| compound | symmetry | case | method | remark | result | measured |
|---|---|---|---|---|---|---|
| Co2Ga3Mn | P4/mmm | pressure: 12 GPa | WC | - | volume per atom 11 Å³/atom | - |
| Au4BiSbSn2 | Cccm | - | PBEsol | - | density of states within about 0.4 eV of the Fermi energy 0.461 states/eV per atom; ΔE vs. I4/mmm order -0.729 meV per atom | - |
| HfVAs | Pnma | - | r²SCAN | - | V spin moment magnitude (with SOC) 0.70 μB | - |
| Pd (100)/ZnSe2 (100) stack | - | - | r²SCAN+rVV10 | - | minimum atom–atom distance between film and substrate 2.36 Å; interface dipole potential step ΔV -0.08 eV | - |
| AlCu2PdSc4 | R-3m | - | r²SCAN | - | aluminum electric field gradient (EFG) asymmetry parameter 0.00; Al quadrupolar coupling magnitude 2.37 MHz; Al NQR frequency ν_NQR (highest line) 0.712 MHz | - |
| CrF6Y | Fm-3m | at the lattice parameters of YTiF6 | r²SCAN | - | min. optical phonon freq. at Γ (imag. as negative) 71.30 1/cm | - |
| Cu2GaSc8 | C2/m | - | r²SCAN | - | stiffness coefficient c44 50.3 GPa; stiffness coefficient c55 36.8 GPa; stiffness coefficient c66 31.0 GPa; stiffness coefficient c15 4.0 GPa; stiffness coefficient c25 0.1 GPa; stiffness coefficient c35 -12.8 GPa | - |
| Ba2Sr4Ca5 | C2/m | - | r²SCAN | - | closest Ca–Ca contact distance 3.76 Å; distance between the nearest strontium and calcium atoms 3.96 Å; distance between the nearest barium and calcium atoms 3.97 Å; closest Sr–Sr contact distance 3.98 Å | - |
| Bi2KNa5 | P3m1 | - | HSE06 | - | calculated band gap 0.3 eV | - |
| paratellurite (O2Te) | - | yttrium-on-tellurium substitution, 1/8 substitution | rev-vdW-DF2 | - | calculated maximum gap around the Fermi energy 2.911 eV; calculated HOMO-LUMO gap 0.000 eV | undoped O2Te (α, P41212): optical gap 3.75 eV |
| HgZn3Te4 | R3m | - | LDA | - | min. optical phonon freq. at Γ (imag. as negative) 22.94 1/cm | - |
| Fe6Ge4Zr | R-3m | neutral vacant zirconium site, μ_Zr at the Zr-rich limit | r²SCAN | - | defect formation energy without geometry optimisation 2.81 eV; total moment difference (final − initial) 0.0 μB | - |
| Ca2CuO3 | Immm | - | optB88-vdW | - | volume per atom 13 Å³/atom | volume 12.56 Å³/atom (diffraction) |
| Al0.875Ga0.125As0.75Sb0.25–Al0.625Ga0.375P0.5Sb0.5 heterointerface grown on InP(001) | - | - | HSE06+SOC | - | valence band offset Ev(Al0.875Ga0.125As0.75Sb0.25) − Ev(Al0.625Ga0.375P0.5Sb0.5) -0.154 eV; calculated band gap of Al0.875Ga0.125As0.75Sb0.25 1.506 eV; calculated band gap of Al0.625Ga0.375P0.5Sb0.5 1.331 eV | - |
| BaLa4Sb5 | Immm | - | r²SCAN+rVV10 | - | Bader volume averaged over Ba sites 28.1 Å3; Bader volume averaged over La sites 25.0 Å3; Bader volume averaged over Sb sites 46.9 Å3 | - |
| BBaF5 | Pmn2_1 | (001) biaxial strain, ε∥ = +1.5%, ε⊥ = 0 | HSE06+BSE | - | binding energy of the first direct exciton 2.088 eV; lowest bright exciton energy 7.629 eV; 589 nm refractive index with excitonic contributions included 1.505 | - |
| In4Pd2Rh | I4/mmm | neutral vacant rhodium site, 28-atom simulation cell | vdW-DF3-opt2 | - | density of states within about 0.4 eV of the Fermi energy 0.456 states/eV per atom | - |
| TaW3 | P4/mmm | - | PBEsol+SOC | - | plasma energy ħω_p 6.6 eV; root-mean-square Fermi velocity 0.83 ×10⁶ m/s; spin-summed Fermi-level DOS 0.39 per eV per atom; λep 0.18; transport electron-phonon coupling constant 0.18; phonon energy at which the cumulative transport electron-phonon coupling reaches half its total 20 meV | - |
| AlCo2Y | Pmma | - | r²SCAN | - | volume per atom 17 Å³/atom | - |
| B2C2Y(101) surface | P4/mbm | outermost layer a half-occupied layer of Y, subsurface BC | r²SCAN | - | Y surface-atom displacement along the outward normal, referenced to the slab center -0.19 Å | - |
| Br2Cu3O4Ra2 | I4/mmm | - | r²SCAN | - | DOS(EF) (with SOC) 0.15 per eV per atom | - |
| FeGa3Ir4 | P4/mmm | - | r²SCAN | - | resistivity–mean free path product along the worst axis 23.4 ×10⁻¹⁶ Ω m²; transport spin polarization Pt 67 % | - |
| Co3PdNi6 | P21/m | (010) surface, 7.0 Å film | HSE06 | - | density of states within about 0.2 eV of the Fermi energy 0.196 states/eV per atom; spin polarization near EF 12.41 %; max. atomic spin moment ms 2.310 μB | - |
| δ-Pd2Al3 | P-3m1 | - | PBEsol | - | density of states within about 0.4 eV of the Fermi energy 0.238 states/eV per atom | - |
| InAsSe3 | Cmc21 | Mg on In's site | DD-RSH-CAM | - | (0/−) acceptor level above the valence band 0.01 eV; (0/−) acceptor level below the conduction band 1.24 eV | - |
| Mg19Si12Sr5 | P-62m | - | r²SCAN | - | distance between the nearest magnesium and silicon atoms 2.55 Å; distance between the nearest strontium and silicon atoms 3.36 Å | - |
| Cu2MgRh | F-43m | - | r²SCAN | - | N_4d(EF) of Rh in states/(eV·Rh atom) 0.31; N_3d(EF) of Cu in states/(eV·Cu atom) 0.077 | - |
| HfNbS3Te | P3m1 | +0.75% [1-100] uniaxial strain | MS-B86bl | doubtful | density of states within about 0.2 eV of the Fermi energy 0.525 states/eV per atom | - |
| AlNi15Sb4 | P4/mmm | - | r²SCAN | - | DOS(EF) (with SOC) 0.65 per eV per atom | - |
| TeS2 | C2 | - | r²SCAN+rVV10 | - | frequency of the highest phonon mode 421 1/cm; frequency of the highest longitudinal optical (LO) mode at the Γ point 414 1/cm; phonon band centre 179 1/cm; Debye temperature θD from the average phonon frequency 344 K; maximum phonon gap 88 1/cm; phonon zero-point energy EZP 33.3 meV per atom | - |
| Cs2Te3 | Cmc2_1 | bromine-on-tellurium substitution, Wyckoff position 8b at (0.25, 0.33, 0.85) | r²SCAN+rVV10 with HSE06 band edges | - | FWHM at room temperature of the luminescence from hole capture by a centre of charge 0 0.24 eV | - |
| As2BeSr2 | Cmc2_1 | at the lattice parameters of Sr2BeP2 | PET-OMat-S (machine-learned potential) | - | min. optical phonon freq. at Γ (imag. as negative) 60.79 1/cm | - |